Computed values

rhombohedral Cs<sub>2</sub>SrAs<sub>2</sub>O<sub>6</sub> (R-3m, No. 166)
functional: hybrid DFT (HSE06)
calculated E<sub>g</sub>: 5.06 eV

rhombohedral tricalcium tungstate (R-3, No. 148)
functional: GW (G0W0 from r2SCAN)
calculated E<sub>g</sub>: 5.58 eV
experimental value: Ca3WO6 (P21/c): band gap = 3.6 eV (powder, diffuse reflectance)